formula; symmetry; system; method; remark; result; observed
LiMgIrSb; F-43m; -; DFT-r2SCAN; -; formation energy -0.49 eV/atom; -
intermetallic YIr2PtGa2; Cmmm; -; DFT-r2SCAN; -; "crystallographic density D_x 13.00 g/cm³; cohesive energy per atom 5.77 eV/atom; electronic density of states at the Fermi level N(E_F) 0.42 per eV per atom"; -
TiNiSi2; P4/mmm; -; DFT-PBE; -; "cell parameter a 3.812 Å; cell parameter along the c axis 3.536 Å"; -
AlPO4; P-42m; -; DFT-r2SCAN; -; magnetization M 0.00 μ_B/atom; -
MgTa4H6; R-3m; -; DFT-r2SCAN; -; volume per atom 9.9 Å³ per atom; -
Y2NH2; P-3m1; -; DFT-PBEsol; -; volume per atom 12.4 Å³ per atom; -
gold arsenide Au5As; R32; -; SevenNet-l3i5 (machine-learned potential); -; formation energy 0.13 eV/atom; -
NaSn2N3; Cmc21; -; r²SCAN+rVV10; -; "effective hole mass m_h* along the direction of largest mass 27.51 mₑ; VB1–VB2 splitting at the VBM 0.13 eV; minimum interband spacing to the next-higher band over near-edge electron states 2.59 eV; smallest separation ΔE_min to the next band for near-edge hole states 0.05 eV"; -
Ge2SiC; P-4m2; uniaxial strain ∥ [001]: -3%, transverse dimensions constant; GFN1-xTB (tight binding); -; calculated energy gap 0.00 eV; -
rubidium protactinium sulfide RbPaS3; Pnma; -; DFT-r2SCAN; -; magnetization M 0.00 μ_B/atom; -
GeSc2Se2Te2; Imm2; (100) surface plane, film thickness 8.6 Å; DFT-r2SCAN; -; E_vac − E_VBM 4.73 eV; -
RbLaS2; R-3m; -; HSEsol; -; calculated minimum direct band gap 3.656 eV; -
beryllium tin sulfide BeSnS2; P-4m2; -; PET-OMat-S (machine-learned potential); -; lowest ω_opt(Γ) (< 0 if imaginary) 104.8 cm⁻¹; -
Lu2O2Te; P-3m1; -; DFT-r2SCAN; -; volume per atom 17.8 Å³ per atom; -
intermetallic Ti4Pt3; P4/mmm; wavelength: 633, thickness: 10; DFT-PBEsol; -; "CIELAB chroma C*_ab 7; solar absorptivity of a planar surface 37 %; luminous transmittance in daylight (10 nm film) 28 %; bandwidth of hyperbolic dispersion 0.00 eV; polarization-dependent reflectance difference (633 nm) 2 points"; -
CaCuInP2; P3m1; temperature: 300; PET-MAD, anharmonic (SCPH), static frequency at 300 K, on a structure that the potential relaxed and DFT didn't; -; static ω(Γ) of the lowest optical branch at T = 300 K (SCPH, MLIP) 65 cm⁻¹; -
platinum iodide PtI2; P21/c; temperature: 300, doping: 18; a relaxation time of 10 fs in r²SCAN; -; "power factor S²σ at optimal electron doping at 300 K for a relaxation time of 10 fs 7.2 μW/(cm K²); power factor S²σ at optimal hole doping at 300 K for a relaxation time of 10 fs 12.1 μW/(cm K²)"; -
Si2CSn; Fmm2; +2% uniaxial strain along [001], other dimensions held; DFT-PBE; -; "strain energy E_s 3.831 meV atom⁻¹; longitudinal stress in uniaxial tension (+) or compression (−) 3.248 GPa"; -
iron niobium oxide Fe5Nb2O12; R3; -; r²SCAN+rVV10; -; "crystallographic density D_x 5.24 g/cm³; cohesive energy per atom 5.90 eV/atom; electronic density of states at the Fermi level N(E_F) 0.318 per eV per atom"; -
K2MgS2; Ibam; -; DFT-r2SCAN; -; formation energy -1.52 eV/atom; -
K2Pt; Fm-3m; -; DFT-HSE06; -; calculated energy gap 2.27 eV; -
potassium strontium gallium telluride KSr2GaTe4; I-42m; -; DFT-HSE06; -; calculated energy gap 2.31 eV; -
calcium gold arsenide CaAuAs; F-43m; -; PET-OMAD-S (machine-learned potential); -; bulk elastic modulus 68 GPa; -
intermetallic MoRh3; Pm-3m; -; DFT-r2SCAN; -; "crystallographic density D_x 11.96 g/cm³; cohesive energy per atom 5.68 eV/atom; electronic density of states at the Fermi level N(E_F) 0.91 per eV per atom"; -
CsNa2CuO2; Pnnm; -; DFT-r2SCAN; -; "slope of wavenumber versus pressure for the highest mode at the Brillouin zone centre 8.71 cm⁻¹ per GPa; Grüneisen constant of the highest-wavenumber vibration at the Brillouin zone centre 0.49; pressure-induced shift rate of the highest-frequency Raman peak 9.36 cm⁻¹ per GPa; lowest mode Grüneisen parameter among Γ-point phonons above 50 cm⁻¹ -0.57; bulk modulus K under hydrostatic loading 36 GPa; maximum zone-center phonon frequency without the nonanalytic correction 647 cm⁻¹"; -
AgCuSn2; P3m1; -; DFT-PBEsol; doubtful; mean Fermi velocity ⟨v_F⟩ 9.110 10⁵ m/s; -
indium aluminum nitride In2AlN3; P-3m1; uniaxially strained by +1.2% along [0001]; revPBE; doubtful; reciprocal of the direction-averaged inverse hole effective mass 0.685 mₑ; -
LiVN2; Pna21; -; DFT-r2SCAN; -; "crystallographic density D_x 3.18 g/cm³; signed distance to the hull of all other phases (positive above) -1 meV atom⁻¹; cohesive energy per atom 4.97 eV/atom"; -
Li2Ba3CuAs3; P-6m2; -; r²SCAN+rVV10; -; volume per atom 26.0 Å³ per atom; -
double perovskite NaBa2OsO6; -; -; DFT-r2SCAN; -; "crystallographic density D_x 6.84 g/cm³; signed distance to the hull of all other phases (positive above) -100 meV atom⁻¹; cohesive energy per atom 5.24 eV/atom"; -
MgPt; P4/mmm; -; DFT-r2SCAN; -; formation energy -0.91 eV/atom; MgPt (P213): formation enthalpy -157 kJ/mol (at 298 K, by solution calorimetry)
Ge2(OH)3F; P31m; -; DD-r²SCANH with spin-orbit coupling; -; energy by which the lowest direct gap exceeds the band gap with the DD-r2SCANH functional 0.92 eV; -